crystal, symmetry, system, theory, remark, result, observed
Ho-211 (CuHo2BaO5), -, T = 300 K, r2SCAN, -, κ_L along a 4.4 W/mK; lattice contribution to the b-axis thermal conductivity 5.0 W/mK; c-axis lattice thermal conductivity 4.0 W/mK, -
ordered Mg0.25Zn0.75Po, P-43m, -, r2SCAN, -, mean atomic volume 33.0 Å^3/atom, -
Ca4Ta6O19, I23, -, r2SCAN, -, largest linear electro-optic coefficient 2.95 pm/V; maximum electro-optic figure of merit n³r 24.4 pm/V; maximum electro-optic figure of merit n³r/ε (ε along the field) 0.66 pm/V; real part of the refractive index 2.023, -
NbLa2KO6, C2/m, -, r2SCAN, -, density ρ 5.32 g/cm³; ΔE vs. competing phases -32 meV per atom; cohesion energy 6.51 eV atom⁻¹, -
PbCu2S2Se, Imm2, -, PBEsol, -, lowest zone-center optical phonon frequency (negative if imaginary) 45.53 1/cm, -
monoclinic MnNiLa2O6, -, -, r²SCAN+U, -, formation energy per atom -2.84 eV atom⁻¹, -
AuNi6Fe2, C2/m, -, r2SCAN, -, main component V_zz of the EFG tensor at Fe 0.98 ×10²¹ V/m²; Fe quadrupolar asymmetry parameter η_Q 0.64, -
CoLiF4, Cmmm, -, MGGAC, not the ground state, largest single-site spin moment (m_max) 3.309 μ_B, "CoLiF4 (P21/c): ordered moment 3.62 μB (for Co, at 2 K, by neutron diffraction, on a powder)"
Al3Ir2NiSc3, P-62m, -, r2SCAN, -, "ħω_p (intraband, unscreened) 4.13 eV; lowest unscreened intraband plasma energy over electric-field directions 2.72 eV; lowest plasmon frequency 15.71 eV; negative of the ratio of the real to the imaginary part of the permittivity at 633 nm 0.15; solar absorptance at zero transmittance 38 %; visible light transmittance of a 10 nm film 22 %", -
ScBiSr2O6, P21/c, "N_O defect, 4e (0.33, 0.21, 0.04), under optimal growth conditions for forming this defect", r²SCAN with HSE06 band edges, -, formation energy at the VBM for charge state +3 -0.16 eV; formation energy at the VBM for charge state +2 0.94 eV; formation energy at the VBM for charge state 0 4.68 eV; formation energy at the VBM for charge state -1 6.94 eV, -
La in place of Ti at the interface of C49-TiSi2(010) on Si(001), -, 1.69×10¹⁴ per cm², r2SCAN, a lone dopant may differ; an idealized interface; this method failed its lab check, electron Schottky barrier height 0.36 eV; p-type Schottky barrier height 0.42 eV, -
Rh12FeB6, Im-3, -, r²SCAN + SOC, -, orbital moment per Fe atom (M ∥ a) 0.054 μ_B; orbital moment per Rh atom (M ∥ a) 0.014 μ_B, -